Simulation summary

r2SCAN with HSE06 band edges predicts that O vacancy in Hf3SiO8 [I-42m] (site 8i at 0.2 0.2 0.42) has a (2+/0) defect level above the top of the valence band of 3.94 eV, a (2+/0) defect level below the bottom of the conduction band of 2.38 eV, a (0/1-) defect level above the top of the valence band of 5.53 eV, a (0/1-) defect level below the bottom of the conduction band of 0.79 eV, a (1-/2-) defect level above the top of the valence band of 5.81 eV and a (1-/2-) defect level below the bottom of the conduction band of 0.50 eV. DFT (r2SCAN) gives Ac2Ge2O7 [P1] a distance between the nearest germanium and oxygen atoms of 1.71 Å and a distance between the nearest actinium and oxygen atoms of 2.46 Å. r2SCAN+rVV10 gives C24H24CuN6O8S2 [P-1] a distance between the nearest hydrogen and oxygen atoms of 0.98 Å, a distance between the nearest nitrogen and hydrogen atoms of 1.02 Å, a distance between the nearest hydrogen and carbon atoms of 1.08 Å, a minimum N–N interatomic distance of 1.26 Å, a minimum C–C interatomic distance of 1.38 Å and a distance between the nearest oxygen and sulfur atoms of 1.46 Å. r2SCAN+rVV10 with HSE06 band edges predicts that orthorhombic Y3TaO7 (100) with a cubic LiCl (100) overlayer, fit 2 has a valence-band edge of LiCl above that of Y3TaO7 of -1.09 eV and a conduction-band edge of LiCl above that of Y3TaO7 of 1.74 eV. EV93 gives Ta2HfS2Se4 [P3m1] (pressurized to 2 GPa) a N(E) within ~0.2 eV of E_F of 0.562 states/eV per atom. DFT (r2SCAN) predicts that Ba2Pt6GaP [R-3m] has a DOS at the Fermi level (SOC included) of 0.43 per eV per atom. DFT (r2SCAN) gives UGeH [Cmcm] a 4p orbital population per Ge atom (occupied states) of 2.6, an occupied Ge 4p band centre relative to E_F of -3.13 eV, a 1s orbital population per H atom (occupied states) of 1.0 and an occupied H 1s band centre relative to E_F of -5.11 eV. r2SCAN+U predicts that Sr16Co7PdMo8O48 [P1] has a calculated VBM–CBM gap of 1.13 eV. DFT (r2SCAN) gives BaCu6P2 [P4/mmm] a Ba-site V_zz of -5.37 ×10²¹ V/m², an EFG asymmetry parameter η at the Ba site of 0.00, a magnitude of C_Q(Ba) of 30.6 MHz, a highest nuclear quadrupole resonance frequency of barium of 15.3 MHz, a P-site V_zz of 4.03 ×10²¹ V/m² and an EFG asymmetry parameter η at the P site of 0.00. r2SCAN+rVV10 gives Rb2NaTlBr4 [P2/m] a calculated minimum direct band gap with spin-orbit coupling of 3.75 eV. r2SCAN+U gives Pu2Br2F3 [C2/m] an enthalpy of formation of -3.19 eV/atom. PET-MAD-S 1.6+D3(BJ) (machine-learned potential) predicts that C5H5Br2N [Pca2_1] (pressurized to 6 GPa) has a volume of 10.3 Å3/atom. In experiments on C5H5Br2N (Pca21) at ambient pressure, the volume is 13.59 Å³/atom (293 K, diffraction).